{"compound": "Cs2CrTiS4", "space_group": "Fddd", "method": "r2SCAN+rVV10", "volume per atom [Å³/atom]": 30.8}
{"compound": "Ba2BN2F", "space_group": "Pnma", "method": "r2SCAN", "energy above the hull (EAH) [meV/atom]": 0.0, "cohesive energy [eV per atom]": 5.42, "calculated density [g/cc]": 4.71}
{"compound": "YSc3B4O12", "space_group": "P-1", "method": "r2SCAN", "lattice vibrational free energy at 50 K [meV/atom]": 98, "lattice vibrational free energy at 100 K [meV/atom]": 97, "lattice vibrational free energy at 200 K [meV/atom]": 91, "lattice vibrational free energy at 298 K [meV/atom]": 79, "lattice vibrational free energy at 600 K [meV/atom]": 12, "lattice vibrational free energy at 1000 K [meV/atom]": -127}
{"compound": "Li3BiO4", "space_group": "I-43m", "system": "on the lattice of Li3NbO4", "method": "HSE06", "theoretical bandgap energy [eV]": 3.25}
{"compound": "C15H14O2S", "space_group": "P-1", "method": "r2SCAN+rVV10", "energy above the hull (EAH) [meV/atom]": 173, "cohesive energy [eV per atom]": 5.04, "calculated density [g/cc]": 1.43}
{"compound": "RuMnNbTa", "space_group": "P4mm", "method": "r2SCAN", "DOS at the Fermi level (SOC included) [per eV per atom]": 0.44, "spin-orbit-corrected cohesive energy E_coh [eV per atom]": 6.00}
{"compound": "Zn2CdO3", "space_group": "P31m", "method": "PBEsol", "remark": "without LO-TO splitting", "highest Γ-point phonon frequency [cm^-1]": 543}
{"compound": "ZnS", "space_group": "P3m1", "method": "r2SCAN", "Fröhlich coupling constant α for electrons": 0.529, "electron polaron binding energy [meV]": 23, "polaronic electron mass [m0]": 0.21}
{"compound": "PdMn2", "space_group": "Pnma", "method": "r2SCAN", "net spin moment [Bohr magnetons per atom]": 0.07}
{"compound": "ordered Ga0.25Al1.75O3", "space_group": "R-3", "system": "mobile electrons", "method": "r2SCAN+SOC", "maximum power factor divided by relaxation time at room temperature [×10¹⁰ W/(m K² s)]": 2.7, "maximum power factor divided by relaxation time at 600 K [×10¹⁰ W/(m K² s)]": 7.4, "maximum power factor divided by relaxation time at 900 K [×10¹⁰ W/(m K² s)]": 13}
{"compound": "layered antiperovskite Na4OI2", "method": "r2SCAN+rVV10", "net spin moment [Bohr magnetons per atom]": 0.00}
{"compound": "Fe4LaSi2", "space_group": "R-3m", "method": "r2SCAN", "net spin moment [Bohr magnetons per atom]": 1.30}
{"compound": "LuCuAsO", "space_group": "P4/nmm", "system": "(101) surface", "method": "r2SCAN", "WF [eV]": 3.20}
{"compound": "CdHg2Cs3Br9", "space_group": "P-3m1", "method": "r2SCAN+rVV10", "formation enthalpy [eV per atom]": -1.27}
{"compound": "ordered Zr0.5Ti0.5Rh3", "space_group": "P6_3/mmc", "method": "r2SCAN", "perceptual lightness L*": 82, "colour parameter a*": -2, "CIE 1976 b* coordinate": 0.00, "colour coordinate C* (CIELAB)": 2}
{"compound": "MgDyKCl6", "space_group": "P-31c", "method": "r2SCAN+rVV10", "electron effective mass mn* (density of states) [m0]": 5.7, "effective density of states in the conduction band at room temperature [cm⁻³]": 3.4e+20, "energy distance from the lowest conduction band to the next [eV]": 0.00, "effective mass of a hole (m*h) [m0]": 7.3, "m*_DOS,h [m0]": 13, "effective valence band density of states (300 K) [cm⁻³]": 1.2e+21}
{"compound": "VSe", "space_group": "P6_3/mmc", "system": "(0001) in-plane biaxial strain of -1%", "method": "HSE06", "remark": "not the ground state", "volume per atom [Å³/atom]": 19.2, "expt.": "unstrained VSe (P63/mmc): volume = 16.59 Å³/atom (diffraction)"}
{"compound": "CoScVS4", "space_group": "C2", "method": "r2SCAN+rVV10", "formation enthalpy [eV per atom]": -1.34}
{"compound": "MnFe3Sn4", "space_group": "R3", "method": "PET-OMat-S (machine-learned potential)", "modulus of rigidity (Hill average) [GPa]": 29.67, "Hill-averaged Young's modulus [GPa]": 81.61, "single-crystal elastic constant C11 [GPa]": 136.5, "single-crystal elastic constant C12 [GPa]": 96.24, "single-crystal elastic constant C13 [GPa]": 89.17, "single-crystal elastic constant C33 [GPa]": 162.6}
{"compound": "In3Cu3O8", "space_group": "P2_1/c", "method": "r2SCAN", "hole effective mass along the b axis [m0]": 4.1, "valence-band hole effective mass at an angle of 6° to c [m0]": 6.4, "effective mass of holes at 6° to the bc-plane normal [m0]": 17}
{"compound": "Ge2SiN4", "space_group": "Imma", "system": "(001) in-plane biaxial strain of -0.75%", "method": "HSE06", "theoretical lowest direct bandgap [eV]": 3.744}
{"compound": "MnPSe3", "space_group": "R-3", "system": "at 300 K", "method": "r2SCAN+rVV10", "median group velocity of heat-carrying phonons along the direction of lowest thermal conductivity [km s⁻¹]": 1.4, "median phonon lifetime (heat-carrying modes, minimum-κ direction) [ps]": 36}
{"compound": "GaMg2AgTe4", "space_group": "I-42m", "system": "missing Ga atom", "method": "r2SCAN+rVV10 with HSE06 band edges", "charge-state transition level (0/−1) referenced to the VBM [eV]": 0.93, "charge-state transition level (0/−1) under the CBM [eV]": 1.25, "charge-state transition level (−2/−3) referenced to the VBM [eV]": 1.74, "charge-state transition level (−2/−3) under the CBM [eV]": 0.44}
{"compound": "Zr2Hf3CaN6", "space_group": "C2/m", "method": "r2SCAN", "elastic tensor component C11 [GPa]": 461, "elastic tensor component C12 [GPa]": 107, "elastic tensor component C13 [GPa]": 104, "elastic tensor component C22 [GPa]": 473, "elastic tensor component C23 [GPa]": 152, "elastic tensor component C33 [GPa]": 448}